Task: estimate the r2SCAN+rVV10 with dielectric-dependent hybrid r2SCAN band edges result for F-43m GaAs(110) on I-42d CdSnP2(110) (remark: not checked against measurements).
Answer: valence band offset ΔE_v (positive if lower in CdSnP2) 0.30 eV and conduction band offset ΔE_c (positive if lower in CdSnP2) 0.36 eV

Task: estimate the PBEsol result for Ga6 P1 Sb5 [#5].
Answer: mean atomic volume 26.9 Å³/atom

Q: What does HSE06 give for pavonite (AgBi3S5)?
A: The calculated minimum direct energy gap is 1.12 eV.
When it is measured, the band gap is 0.6 eV (polycrystal, 295 K, diffuse reflectance absorption edge).

Task: estimate the r2SCAN result for Co1 Rh1 Y4 [#15].
Answer: Y–Co nearest-neighbor distance 2.81 Å and Y–Rh nearest-neighbor distance 2.83 Å

Task: estimate the r2SCAN+rVV10 result for As2 F7 K1 [#14].
Answer: b-axis hole effective mass 2.2 mₑ

Q: What does r2SCAN give for the (100) face of C1 Co1 Cr3 Ge1 Ni1 [#216]?
A: The work function φ is 3.91 eV.

Q: What does HSE06 give for Ra2 Te3 [#2]?
A: The calculated minimum direct energy gap is 1.69 eV, the calculated band gap in the presence of spin-orbit coupling is 1.56 eV and the calculated smallest direct gap including spin–orbit coupling (SOC) is 1.63 eV.

Q: What does r2SCAN give for the (001) face of Hf1 Sc1 Se4 Tl1 [#62]?
A: The surface energy per unit area is 0.27 J/m².